Computed values

As measured, Ca(SCN)2 (C2/c) has a volume of 17.37 Å³/atom (diffraction). When Ca(SCN)₂ (No. 15) is calculated with r2SCAN+rVV10, the volume per atom is 16.8 Å³ per atom. When Ba2CuO2I2 (I4/mmm) is calculated with HSE06 hybrid DFT, the theoretical band gap is 1.62 eV. We ran r2SCAN meta-GGA on FeSiB (No. 58) and found that its bulk modulus is 152 GPa. When RbKNaSb (No. 186) is calculated with SevenNet-l3i5 (machine-learned potential), the heat of formation is -0.44 eV/atom.